Computed values

r2SCAN gives PrFe4P12 (Im-3) an ε2^inter(3 eV) of 17 and an ε2^inter(5 eV) of 19.
PBEsol predicts that rhombohedral In2Ga5N6Sb (R3m, #160) (remark: without LO-TO splitting) has a highest phonon wavenumber at q = 0 (without LO–TO splitting) of 720 cm⁻¹.
HSE06 gives triclinic AgC3O2N4H3 (P-1, #2) a calculated direct gap Eg^dir of 4.77 eV and a calculated fundamental gap including spin–orbit effects of 4.66 eV.
r2SCAN+rVV10 shifted to the HSE06 gap gives rhombohedral Ca2PuBr6 (R-3, #148) a zero-frequency electronic refractive index of 1.86, a clamped-ion dielectric permittivity ε(∞) of 3.47, an index of refraction at 589 nm of 1.66, an optical anisotropy Δn in the long-wavelength limit of 0.145, a birefringence (λ = 589 nm) of 0.439 and a direct absorption edge (α = 1 μm⁻¹) of 1.75 eV.
r2SCAN+rVV10 and r2SCAN gives BiInSe3 (Cmc21) a frequency of the most intense Raman mode of 203 cm⁻¹, a percent of the area under the Raman spectrum due to the strongest band of 21, a Raman scattering efficiency S of the strongest mode of 9400 ×10⁻⁹ per cm per sr, a sum of the scattering efficiencies of all Raman lines of 44000 ×10⁻⁹ per cm per sr and an average electronic dielectric constant of 10.30.
r2SCAN shifted to the HSE06 gap predicts that orthorhombic AgCuSe (Pnma, #62) has a calculated optical absorption onset relative to Eg of 0.01 eV, a direct absorption edge (α = 10 μm⁻¹) of 1.90 eV, a direct absorption coefficient at 589 nm of 11 per μm and a maximum theoretical PV efficiency for a 0.5-micrometer-thick absorber (direct absorption only) of 25.4 %.
r2SCAN predicts that monoclinic Mg2NbN3 (C2/c, #15) has a magnetization M of 0.00 μB/atom.
r2SCAN gives orthorhombic Y6CoNi (Pmc2_1, #26) a magnetization M of 0.14 μB/atom.
vdW-DF-C09 gives monoclinic BiSI (P2_1/m, #11) (constrained to the BiSBr lattice) (remark: without LO-TO splitting) a highest phonon wavenumber at q = 0 (without LO–TO splitting) of 266 cm⁻¹. When BiSI (Pnma) is measured, the highest zone-centre phonon is 284 cm⁻¹ (film, Raman).
r2SCAN+U+rVV10 predicts that tetragonal Cs2KMn2Br7 (I4/mmm, #139) has a conduction-band density-of-states effective mass of 0.45 m_e, an effective DOS Nc (T = 300 K) of 7.6e+18 cm⁻³, an energy of the next same-spin conduction band above the lowest conduction band of 0.12 eV, a mh* of 4.8 m_e, a mdh* of 6.9 m_e and an effective density of states for holes at T = 300 K of 4.5e+20 cm⁻³.
r2SCAN+rVV10 gives orthorhombic Cs2Np2S5 (Cmce, #64) an unsigned on-site spin magnetic moment (Np, w/ SOC) of 2.79 Bohr magnetons and a total spin mag. moment incl. SO coupling of 5.74 μB per formula unit.
r2SCAN predicts that ScAu2Zn3 (P6/mmm) has a magnitude of the Zn quadrupole coupling constant of 14.9 MHz and a highest-frequency Zn NQR line of 4.25 MHz.
r2SCAN gives monoclinic KLaPdO3 (C2/m, #12) a me* of 0.50 m_e.
PBEsol predicts that orthorhombic In3GaP3Sb (Pmm2, #25) has a modulus of rigidity (Hill average) of 30.72 GPa, a VRH Young's modulus of 78.96 GPa, a ν_VRH of 0.285, a Vickers hardness HV from an empirical formula of 4.639 GPa, a longitudinal wave velocity of the polycrystalline aggregate of 4.504 km s⁻¹ and an isotropic aggregate VS of 2.470 km s⁻¹.
r2SCAN with HSE06 band edges gives the point defect Si_V in α-Mg2V2O7 (Wyck. 4e, frac. coords [0.19, 0.02, 0.81]) (remark: further charges may be stable) a ZPL energy for electron capture by the 0 charge state of 2.93 eV, a lattice relaxation energy for electron capture by the 0 charge state of 1.07 eV, a mean phonon energy of the q → q − 1 electron-capture transition with q = 0 of 72 meV, a lower-bound estimate of the Huang–Rhys parameter S for electron trapping in charge state 0 of 15.0, a classical electron capture barrier for charge state 0 of 0.80 eV and an emission peak energy for radiative electron capture in charge state 0 of 1.85 eV.
r2SCAN + SOC gives cubic Ca2CrNbO6 (Fm-3m, #225) a chromium orbital moment m_orb for S ∥ c of -0.026 Bohr magnetons, a niobium orbital moment m_orb for S ∥ c of -0.002 Bohr magnetons, an orbital contribution to the Cr magnetic moment with spins oriented along the a axis of -0.026 Bohr magnetons and an orbital contribution to the Nb magnetic moment with spins oriented along the a axis of 0.000 Bohr magnetons.
r2SCAN predicts that Ag3PSe4 (P-43n) has a nearest-neighbour bond length d(P–Se) of 2.23 Å and a nearest-neighbour bond length d(Ag–Se) of 2.72 Å.
r2SCAN predicts that monoclinic BaBi2B4O10 (P2_1/c, #14) has a mean Bader atomic volume of barium of 22.9 Å³, a mean Bader atomic volume of bismuth of 19.1 Å³, a mean Bader atomic volume of boron of 1.3 Å³ and a mean Bader atomic volume of oxygen of 13.2 Å³.
r2SCAN gives cubic BaSrAgSn (F-43m, #216) an atomic volume of 34.0 Å³/atom.
r2SCAN gives cubic Ba3Pd4Ga4 (I-43m, #217) a R at λ = 450 nm of 46 %, a R at λ = 550 nm of 41 %, a R at λ = 633 nm of 52 % and a R at λ = 650 nm of 55 %.
r2SCAN gives MgHfPd3 (Cm) a resistivity–mean free path product along the worst axis of 14.2 ×10⁻¹⁶ Ω m².
r2SCAN predicts that Sc5IrAu2 (Pbam) has a mean Bader atomic volume of scandium of 11.9 Å³, a mean Bader atomic volume of iridium of 36.0 Å³ and a mean Bader atomic volume of gold of 33.1 Å³.
r2SCAN predicts that FeIr3Al4 (P4/mmm) has a density of states at the Fermi level of 0.21 per eV per atom.
r2SCAN predicts that ScTi2Nb (P4/mmm) has a magnetization M of 0.00 μB/atom.
r2SCAN gives tetragonal Ca2Pd4CuAs3 (P-4m2, #115) an ε2^inter(3 eV) of 7.4 and an ε2^inter(5 eV) of 5.6.
MACE-MPA-0 (machine-learned potential) predicts that trigonal Zr2PdAu3Al2 (P3m1, #156) has a bulk elastic modulus of 133 GPa.
r2SCAN predicts that ZrTe3O8 (Ia-3) has an atomic volume of 15.4 Å³/atom. In experiments on ZrTe3O8 (Ia-3), the volume is 15.06 Å³/atom (293 K, diffraction).
LDA predicts that monoclinic AlBN2 (Pm, #6) (uniaxial strain ∥ [100]: +2%, transverse dimensions constant) has a tension-positive uniaxial stress of 4.309 GPa.
r2SCAN predicts that tetragonal Sc2MoPt9 (P4/mmm, #123) has an unsigned on-site spin magnetic moment (Mo, w/ SOC) of 0.65 Bohr magnetons.
r2SCAN gives tetragonal Sc3CoPd2 (P4/mmm, #123) a logarithmic volume derivative of the magnetic moment of 1.33 and a bulk modulus B of 113 GPa.
r2SCAN gives orthorhombic NbWMo2B4 (Amm2, #38) a Vzz at the Mo nucleus of 2.08 ×10²¹ V/m², an electric field gradient asymmetry η at the molybdenum nucleus of 0.61, a magnitude of the Mo quadrupole coupling constant of 1.11 MHz and a highest-frequency Mo NQR line of 0.312 MHz.
r2SCAN predicts that monoclinic YGa4 (P2_1/m, #11) has a resistivity–mean free path product along the worst axis of 55.1 ×10⁻¹⁶ Ω m².